Computed values

Mg2GeSe4 (I-42m, tetragonal); r2SCAN+rVV10; E_f -0.9 eV/atom
Ba2SnSb2 (Cmc21, orthorhombic); r2SCAN+rVV10 shifted to the HSE06 gap; long-wavelength index of refraction 3.66; high-frequency dielectric constant ε∞ 13.4; refractive index at a wavelength of 589 nm 4.00; Δn(λ → ∞) 0.368; Δn(589 nm) 0.276; direct absorption onset at α = 1 μm⁻¹ 0.86 eV
InOBr/MoS2 van der Waals heterostructure; r2SCAN+rVV10 with HSE06 band edges (remark: this method failed a lab check: barrier for holes); band offset VBM(bottom layer) − VBM(top layer) 1.69 eV
Nb7B6C3 (Cmmm, orthorhombic); DFT (r2SCAN); real dielectric function ε1(633 nm) 11; optical dielectric constant (imaginary part, 633 nm) 35
VPd3 (P63/mmc, hexagonal); DFT-PBEsol; E_f -0.3 eV/atom
HfSeH2 (R3m, rhombohedral), Sb_Se, 1 in 16; DFT-PBEsol (remark: doubtful); net spin magnetisation per cell 0.190 μ_B; maximum spin magnetic moment on a single atom 0.035 μ_B
InRhO3 perovskite; DFT (r2SCAN); volume per atom 11 A^3/atom
Sc5Ag4In (P4/mmm, tetragonal), +1.5% biaxial strain in the (001) plane; SevenNet-l3i5 (machine-learned potential); volume per atom 21 A^3/atom
Li13Si4 (Pbam); DFT (r2SCAN); volume per atom 16 A^3/atom; vs lab value: volume 15.83 Å³/atom (diffraction)
ZrRhIrAl (F-43m, cubic); DFT (r2SCAN); interband imaginary permittivity ε″ at 0.5 eV 35; interband imaginary permittivity ε″ at 0.75 eV 32; interband imaginary permittivity ε″ at 1 eV 22; interband imaginary permittivity ε″ at 1.25 eV 12; interband imaginary permittivity ε″ at 1.5 eV 14; interband imaginary permittivity ε″ at 2 eV 19
Y2Ir5GeB2 (P4/mbm, tetragonal); DFT (r2SCAN); free-carrier plasma energy without interband screening 3.39 eV; unscreened plasma energy (minimum over polarisation directions) 1.93 eV; lowest plasmon energy ħω_pl 19.68 eV; solar absorptance αs (opaque) 47 %; luminous transmittance T_lum for a 10 nm thin film 23 %; width of the energy range where the principal components of Re ε differ in sign 0.00 eV
CSe2 (P42/mnm), +1.5% shear strain between [110] and [001]; HSEsol (remark: doubtful); hole eff. mass (directional harmonic avg.) 0.911 m₀